Researchers measured Ag (Fm-3m, 4 atoms per cell) and found that its unit-cell volume is 68 Å³. Researchers measured C5H3ClNS (P-1, Z = 4, 153 K, diffraction) and found that its unit-cell volume is 560 Å³. Researchers measured BaIrO3 (Pm-3m, Z = 1, diffraction) and found that its unit-cell volume is 69 Å³. When CuAlS2 (chalcopyrite, I-42d, 16 atoms per cell, single crystal, X-ray powder diffraction) is measured, the unit-cell volume is 297 Å³. When Na2MgVF7 (Imma, Z = 4, powder) is measured, the unit-cell volume is 556 Å³. When Yb2Ti2O7 (pyrochlore, Fd-3m, Z = 8) is measured, the unit-cell volume is 1010 Å³. When YbMnO3 (hexagonal, P63cm, Z = 6) is measured, the unit-cell volume is 364 Å³. Researchers measured C9H8BrN3O (P-1, 44 atoms per cell, 150 K, diffraction) and found that its unit-cell volume is 480 Å³. Researchers measured C4H10O3N14 (P-1, Z = 2, 236 K, diffraction) and found that its unit-cell volume is 581 Å³. When Nb4N5 (I4/m, 18 atoms per cell, diffraction) is measured, the unit-cell volume is 203 Å³. Researchers measured SrP (P-62m, 12 atoms per cell, diffraction) and found that its unit-cell volume is 338 Å³. When CsAuSe (Cmcm, Z = 4, diffraction) is measured, the unit-cell volume is 424 Å³.